First-principles data

According to r²SCAN, Cs2CeO3 in Cmc21 has a crystal density of 5.22 g/cm³, a formation energy with respect to competing phases of -37 meV per atom and an E$_{coh}$ of 4.83 eV per atom.
At the vdW-DF3-opt2 level, TlAsS2 in P21/c shows a heat of formation of -0.29 eV per atom.
According to r²SCAN, tetragonal Cu$_{2}$Zr$_{3}$ in I4/mmm has a real permittivity ε′ at 633 nm of -1.5 and an Im(ε) at 633 nm of 24.
At the r²SCAN level, hexagonal Nb$_{6}$Ba$_{3}$Si$_{4}$O$_{26}$ in P$\bar{6}$2m shows a n$_{o}$ of 1.987 and a refractive index for light polarized along the c axis of 2.186.
According to HSE06, monoclinic Cu$_{4}$MnMgSi$_{2}$S$_{8}$ in Pm has a calculated electronic band gap of 2.81 eV.
According to HSE06, a (001)-oriented triclinic AlCuCOCl$_{4}$ surface in P$\bar{1}$ (top layer 2 Cl, then CuAlCO, from the bulk band edges) has an E$_{vac}$ − E$_{VBM}$ of 7.82 eV.
According to HSE06+SOC, AlP0.6875Sb0.3125/GaAs on GaAs(001) has a barrier height for electrons going from AlP$_{0.6875}$Sb$_{0.3125}$ to GaAs of 0.048 eV, a barrier height for holes going from AlP$_{0.6875}$Sb$_{0.3125}$ to GaAs of -0.168 eV, a calculated band gap E$_{g}$ of AlP$_{0.6875}$Sb$_{0.3125}$ of 1.424 eV and a calculated band gap E$_{g}$ of GaAs of 1.304 eV.
According to r²SCAN+rVV10, cubic AgRhY$_{4}$ in F$\bar{4}$3m has a B$_{0}$ of 64 GPa.
At the r²SCAN level, half-Heusler NiTbSb in F$\bar{4}$3m shows a B$_{0}$ of 99 GPa.
According to rVV10, trigonal Cu$_{4}$Cd$_{2}$S$_{3}$Se$_{3}$ in P3m1 has a density of states N(E) averaged over approximately E$_{F}$ ± 0.4 eV of 0.718 states/eV per atom.
According to r²SCAN, a pair of Ca_Mg and Mg_Ca antisite defects in orthorhombic CaMgSi (calcium magnesium silicide) in Pnma (charge: 0) has a formation energy of a close antisite pair of 1.31 eV.
According to HSE06, Ta2C in Fd-3m has a calculated electronic band gap of 0.00 eV. In experiments on Ta2C (hexagonal), the band gap is 0 eV (metallic, no gap).
According to r²SCAN+U, tetragonal Cr$_{2}$MnF$_{8}$ in I$\bar{4}$2m has a number of 3d electrons per manganese atom in filled states of 5.1, a normalized first moment of the occupied Mn 3d projected density of states about the VBM of -1.40 eV, a number of 3d electrons per chromium atom in filled states of 3.8, a normalized first moment of the occupied Cr 3d projected density of states about the VBM of -2.34 eV, a number of 2p electrons per fluorine atom in filled states of 5.6 and a normalized first moment of the occupied F 2p projected density of states about the VBM of -3.95 eV.
According to r²SCAN, a (011)-oriented orthorhombic Rh$_{4}$TaMg$_{3}$ surface in Pmmm (top layer half a plane of MgRh, then MgRh and TaRh) has a half the trace of the surface stress tensor (tensile positive) of 1.2 N/m.
According to r²SCAN+rVV10, the interface between K(110) and ThH2-structured Pt$_{2}$Si(101) has a work of separation (WoS) of 1.40 J m-2, a work of adhesion (capped at twice the metal surface energy) of 0.26 J m-2, a contact angle (CA) of 0 ° and an equilibrium interfacial distance d$_{0}$ of 2.36 Å.
At the r²SCAN level, a random alloy of GaRhO3 in R-3c shows a ⟨d$_{NN}$(Ga–O)⟩ of 2.01 Å and a ⟨d$_{NN}$(Rh–O)⟩ of 2.05 Å.
According to r²SCAN with HSE06 band edges, V$_\text{O}$ in orthorhombic Ti$_{2}$ZrPb$_{3}$O$_{9}$ in Pmm2 (Wyckoff 1d, x = 0.5, y = 0.5, z = 0.11, most favourable chemical potentials for this defect) has an E$_{f}$(q = +2, E$_{F}$ = E$_{VBM}$) of -2.84 eV.
According to PBEsol, chiolite Al$_{3}$Na$_{5}$F$_{14}$ has a heat of formation of -3.25 eV per atom. In experiments on it, the formation enthalpy is -7580 kJ/mol (298 K, thermochemical tables).
At the r²SCAN level, InSb in Cmcm (+2% biaxial strain in the (100) plane) shows a mean atomic volume of 29.7 Å3/atom. Measurements on unstrained InSb (F-43m) find a volume of 33.85 Å³/atom (diffraction).
At the r²SCAN+rVV10 level, Sr3Ni2Sb4 in C2/m shows a mean atomic volume of 27.2 Å3/atom.
According to r²SCAN, TaCoNi14 in Amm2 has an on-site magnetic moment m_Ta of -0.17 Bohr magnetons and an on-site magnetic moment m_Co of 1.55 Bohr magnetons.
According to r²SCAN, the (001) surface of Zr2CrN3 in Immm (9.3 Å film) has a work function Φ of 3.30 eV.
According to LDA, MgHgCdS3 in P3m1 (on the lattice of MgHgZnS3) has a directionally averaged hole effective mass (harmonic mean) of 0.288 m₀.
At the r²SCAN level, PtSnSe in Pca21 shows a shear modulus of 61.8 GPa, a tensile modulus of 157 GPa, a Poisson's ratio σ of 0.27, a crystal density of 10.3 g/cm³, a modulus of hydrostatic compression of 117 GPa and an A^U of 0.19.
According to r²SCAN+rVV10, grossite CaAl$_{4}$O$_{7}$(110)/monoclinic ZrO$_{2}$(110) has a work of interfacial separation of 2.49 J m-2, a minimum atom–atom distance between film and substrate of 1.72 Å and a dipole-induced potential shift at the interface of -0.205 eV.
At the MACE-MPA-0 (machine-learned potential) level, h-Al$_{2}$Ti shows a heat of formation of -0.43 eV per atom.
At the r²SCAN+rVV10 level, monoclinic ZrSc$_{2}$Te$_{4}$ in C2/m shows an average Bader charge of Sc of 1.60 e, an average Bader charge of Zr of 1.46 e and an average Bader charge of Te of -1.16 e.
At the r²SCAN level, Ba2Mg3ZnGe4 in P-4m2 shows a heat of formation of -0.48 eV per atom.
At the PBEsol level, orthorhombic Y$_{4}$SeS$_{3}$ in Cmmm shows a mean atomic volume of 21.0 Å3/atom.
At the r²SCAN+rVV10 level, PtS6Cl2 in P-1 shows a mean atomic volume of 22.8 Å3/atom.
According to HSE06, rhombohedral Ti$_{2}$LiC in R3m has a calculated electronic band gap of 0.00 eV.
According to r²SCAN with HSE06 band edges, Li$_\text{Ca}$ in cubic CaSc$_{2}$O$_{4}$ (calcium scandate) in Fd$\bar{3}$m has an emission FWHM at room temperature for electron capture in charge state 0 of 0.71 eV.